Simulation summary

Task: estimate the rev-vdW-DF2 result for trirutile nickel tantalate.
Answer: spin moment of nickel 1.53 μB
Measurements on it find an ordered moment of 1.93 μB (tri-rutile, for Ni, 2 K, neutron powder diffraction).

Task: estimate the r2SCAN+U result for lanthanum nickel manganite (La$_{2}$NiMnO$_{6}$) (No. 12).
Answer: saturation magnetization 0.50 T
In the lab, La2NiMnO6 (P21/c) shows a saturation moment per atom of 0.439 μB (polycrystal, 5 K, magnetization up to 5 T).

Task: estimate the DFT (PBEsol) result for the scandium oxide Sc$_{3}$O (No. 182).
Answer: computed E$_{g}$ 0.00 eV

Task: estimate the r2SCAN meta-GGA result for the (10$\bar{1}$0) surface of intermetallic LaNi$_{2}$ (No. 194) (no spin).
Answer: work function Φ 2.67 eV

Q: What does r2SCAN meta-GGA give for the calcium aluminum silicide CaAl$_{3}$Si (No. 107)?
A: The interband imaginary permittivity ε″ at 0.5 eV is 29, the interband imaginary permittivity ε″ at 0.75 eV is 19, the interband imaginary permittivity ε″ at 1 eV is 18, the interband imaginary permittivity ε″ at 1.25 eV is 21, the interband imaginary permittivity ε″ at 1.5 eV is 20 and the interband imaginary permittivity ε″ at 2 eV is 26.

Task: estimate the r2SCAN+rVV10 result for the iron tin telluride FeSn$_{3}$Te (No. 221).
Answer: normalized first moment of the occupied Te 5s projected density of states about the VBM -10.72 eV, electron occupation of the 5p subshell per tellurium atom 4.5 and normalized first moment of the occupied Te 5p projected density of states about the VBM -2.05 eV

Task: estimate the HSE06 hybrid DFT result for the (011) surface of SrFe$_{2}$OS$_{2}$ (No. 59) (FeS$_{2}$ termination above Sr, from the bulk band edges).
Answer: surface electron affinity 2.59 eV

Task: estimate the r2SCAN meta-GGA result for intermetallic Sr$_{7}$Au$_{3}$ (No. 186).
Answer: incompressibility 23 GPa

Q: What does r2SCAN meta-GGA give for NiAs-type PtPb?
A: The density is 14.97 g/cm³, the signed distance to the hull of all other phases (positive above) is -60 meV atom⁻¹, the cohesion energy is 4.56 eV per atom and the density of states at the Fermi energy is 0.48 per eV per atom.

Q: What does r2SCAN meta-GGA give for DyNi12B6 (R-3m, rhombohedral)?
A: The 400–700 nm absorption cross section per volume of a sphere in water in the small-particle limit is 21 μm²/μm³ and the 700–1350 nm absorption cross section per volume of a sphere in water in the small-particle limit is 5.2 μm²/μm³.

Q: What does r2SCAN meta-GGA give for the yttrium tin carbide Y$_{2}$SnC (No. 166)?
A: The ⟨q$_{Bader}$⟩(Y) is 1.73 e, the ⟨q$_{Bader}$⟩(Sn) is -1.15 e and the ⟨q$_{Bader}$⟩(C) is -2.31 e.

Task: estimate the r2SCAN meta-GGA result for rubidium dodecahydro-closo-dodecaborate (Rb$_{2}$B$_{12}$H$_{12}$) (No. 202) (at 300 K).
Answer: median mean free path of heat carriers 12 nm and v$_{median}$ of heat-carrying phonons 1.9 km/s

Task: estimate the DFT (PBEsol) result for rhodium germanide (RhGe) (No. 62) (+0.75% shear strain between [010] and [001]).
Answer: density of electronic states g(E) within roughly 0.2 eV on either side of the Fermi level 0.451 states/eV per atom, ΔE vs. the undeformed cell 0.214 meV atom⁻¹ and shear stress component 0.618 GPa

Task: estimate the HSE06 hybrid DFT result for the rubidium potassium lithium selenide RbKLi$_{2}$Se$_{2}$ (No. 99) (+3% biaxial strain in the (110) plane, other dimensions held).
Answer: computed minimum direct energy gap 3.116 eV

Task: estimate the r2SCAN+rVV10 result for the (110) surface of intermetallic VCr$_{2}$Mn (No. 216) (4.0 Å film) (remark: doubtful: the run may have ended in a false, metastable or unconverged electronic or spin state).
Answer: magnetic moment per atom 2.22 μ_B/atom

Task: estimate the r2SCAN+U result for the potassium manganese chromium fluoride KMnCrF$_{6}$ (No. 163).
Answer: distance to the convex hull 10 meV atom⁻¹ and density 3.03 g/cm³
When KMnCrF6 (tetragonal) is measured, the density is 3.43 g/cm³ (pycnometry).

Task: estimate the r2SCAN+U result for the cesium plutonium chloride CsPuCl$_{4}$ (No. 14).
Answer: formation energy per atom -2.39 eV per atom

Q: What does r2SCAN meta-GGA give for intermetallic TiPt$_{2}$Zn (No. 139)?
A: The wavelength of the dip in reflectivity is 740 nm and the reflectance at the local minimum of the reflection spectrum is 49 %.

Task: estimate the HSE06 + SOC result for p-type conduction in Ge$_{3}$As$_{2}$Te$_{6}$ (No. 160).
Answer: thermoelectric power at 900 K and a carrier density of 1e+18 cm⁻³ 22 μV K⁻¹, thermoelectric power at 900 K and a carrier density of 1e+19 cm⁻³ 23 μV K⁻¹ and thermoelectric power at 900 K and a carrier density of 1e+20 cm⁻³ 34 μV K⁻¹

Q: What does r2SCAN+U+rVV10 shifted to the HSE06 gap give for TlCrGe$_{2}$Br$_{8}$ (No. 147)?
A: The computed offset of the absorption onset above the band gap is 0.22 eV, the direct-transition absorption onset at α = 10 × 10⁴ cm⁻¹ is 3.65 eV, the α$_{direct}$ at λ = 589 nm is 0.00 per μm and the η$_{max}$ of an ideal 0.5 μm thick solar cell (direct transitions only) is 9.5 %.

Q: What does r2SCAN meta-GGA give for B substituting for N (next to 3 Hf and 3 Nb) in HfTiNbN3 (P3m1) (1 in 27)?
A: The lattice parameter along the a axis is 3.128 angstrom, the cell length c is 7.603 angstrom, the average distance from the dopant site to its 6 nearest neighbors is 2.203 angstrom and the per-atom volume change ΔV/V$_{0}$ is 0.866 %.

Q: What does r2SCAN+rVV10 give for Sc$_{2}$GeBr$_{2}$ (No. 166)?
A: The modulus of the germanium nuclear quadrupole coupling e²Qq/h is 8.32 MHz, the highest ν$_{NQR}$(Ge) is 1.39 MHz, the Br-site V$_{zz}$ is -0.97 ×10²¹ V/m², the electric field gradient asymmetry η at the bromine nucleus is 0.00, the modulus of the bromine nuclear quadrupole coupling e²Qq/h is 7.24 MHz and the highest ν$_{NQR}$(Br) is 3.62 MHz.

Task: estimate the r2SCAN+rVV10 result for palladium selenite (PdSeO$_{3}$) (No. 11).
Answer: stiffness coefficient c$_{11}$ 51.1 GPa, stiffness coefficient c$_{12}$ 15.4 GPa, stiffness coefficient c$_{13}$ 18.1 GPa, stiffness coefficient c$_{22}$ 62.3 GPa, stiffness coefficient c$_{23}$ 29.0 GPa and stiffness coefficient c$_{33}$ 52.5 GPa

Task: estimate the r2SCAN+rVV10 result for Gd$_{3}$BiO$_{3}$(20$\bar{1}$) with a Pt$_{2}$Si(101) overlayer, lattice match 2.
Answer: shortest nearest-neighbour distance across the interface 2.75 angstrom and interface dipole 0.522 eV